rock-salt ScSe (Fm-3m), at: L / a learned potential, harmonic, at constant volume, without any electrons' part, on a structure that the potential relaxed and DFT didn't / constant-volume heat capacity C_V at 298 K (MLIP, harmonic approximation) 47.0 J/(mol K)
Y2AsP (R-3m) / DFT-r2SCAN / energy above the ground-state hull 3 meV atom⁻¹ / atomisation energy per atom 5.46 eV/atom / DOS at E_F 0.08 per eV per atom / Sommerfeld constant without mass enhancement 0.72 mJ/(mol K²) / calculated density 4.95 g/cc
tetragonal BaY2F8 (barium yttrium fluoride) (#123) / DFT-r2SCAN / isochoric heat capacity C_V at T = 50 K 44 J/(mol K) / isochoric heat capacity C_V at T = 100 K 120 J/(mol K) / isochoric heat capacity C_V at T = 200 K 209 J/(mol K) / isochoric heat capacity C_V at T = 298 K 241 J/(mol K) / isochoric heat capacity C_V at T = 600 K 265 J/(mol K) / isochoric heat capacity C_V at T = 1000 K 271 J/(mol K); vs expt.: BaY2F8 (monoclinic, C2/m): heat capacity 230 J/(mol K)
hexagonal FeGe (#191) / DFT-r2SCAN / isochoric heat capacity C_V at T = 50 K 10.6 J/(mol K) / isochoric heat capacity C_V at T = 100 K 28.4 J/(mol K) / isochoric heat capacity C_V at T = 200 K 42.4 J/(mol K) / isochoric heat capacity C_V at T = 298 K 46.2 J/(mol K) / isochoric heat capacity C_V at T = 600 K 49.0 J/(mol K) / isochoric heat capacity C_V at T = 1000 K 49.6 J/(mol K); vs expt.: FeGe (cubic B20, P213): heat capacity 51.7 J/(mol K) (single crystal, 298 K, heat-pulse calorimetry)
rhombohedral Ca7Si16O39 (#146) / r2SCAN, harmonic / edge wavenumber ratio ν_high/ν_low for the first gap in the r2SCAN lattice vibration spectrum (1 in the absence of a gap) 1.02 / zero-point energy (r2SCAN) 93.4 meV atom⁻¹ / lattice vibrational entropy (r2SCAN, T = 298 K) 998 J/(mol K)
PdNiAuIn (Pmmm) / PBEsol+DMFT (remark: doubtful: the k-mesh, or the interpolation on it, may be too coarse) / electronic specific heat coefficient 3.184 mJ/(mol K²)
L21 TiFe2Si / first-order quasi-harmonic phonons in HSE06 (with r2SCAN's k-mesh correction) / HSE06 direction-averaged linear CTE at 300 K 6.1 ×10⁻⁶ K⁻¹ / HSE06 average coefficient of linear thermal expansion between 300 and 1000 K 7.0 ×10⁻⁶ K⁻¹ / HSE06-calculated mean Grüneisen constant at 300 K 1.52 / isochoric temperature derivative of pressure at 300 K from the HSE06 hybrid functional 4.69 MPa/K / K_R (300 K, HSE06) 253.5 GPa / specific heat at constant pressure at 300 K calculated with HSE06 83.6 J/(mol K)
monoclinic GeSe2O6 (#14) / DFT-r2SCAN / isochoric heat capacity C_V at T = 50 K 24.3 J/(mol K) / isochoric heat capacity C_V at T = 100 K 64.8 J/(mol K) / isochoric heat capacity C_V at T = 200 K 125.1 J/(mol K) / isochoric heat capacity C_V at T = 298 K 161.1 J/(mol K) / isochoric heat capacity C_V at T = 600 K 203.4 J/(mol K) / isochoric heat capacity C_V at T = 1000 K 216.0 J/(mol K)
hexagonal BaPtPbH2 (barium platinum lead hydride) (#194) / DFT-r2SCAN / energy above the ground-state hull 36 meV atom⁻¹ / atomisation energy per atom 3.67 eV/atom / DOS at E_F 0.25 per eV per atom / Sommerfeld constant without mass enhancement 2.95 mJ/(mol K²) / calculated density 9.29 g/cc / formation enthalpy with spin-orbit coupling -0.632 eV/atom
tetragonal intermetallic Au5CoNi2 (#139), on the lattice of Ir5CoNi2 / PBEsol+DMFT / electronic specific heat coefficient 99.12 mJ/(mol K²)
La2YAu (P4mm) / DFT-r2SCAN / energy above the ground-state hull 56 meV atom⁻¹ / atomisation energy per atom 4.30 eV/atom / DOS at E_F 0.86 per eV per atom / Sommerfeld constant without mass enhancement 8.16 mJ/(mol K²) / calculated density 7.61 g/cc / formation enthalpy with spin-orbit coupling -0.458 eV/atom
trigonal Sr2CaO3 (strontium calcium oxide) (#164) / DFT-r2SCAN / lowest Γ-point phonon frequency excluding acoustic modes (imaginary reported as negative) 101.0 1/cm / direction-averaged CLTE at 300 K 12.01 ×10⁻⁶ K⁻¹ / basal-plane linear expansion coefficient α_⊥ at 300 K 12.18 ×10⁻⁶ K⁻¹ / α_c at 300 K 11.67 ×10⁻⁶ K⁻¹ / Grüneisen constant γ at 300 K 1.592 / heat capacity C_p at 300 K 134.04 J/(mol K)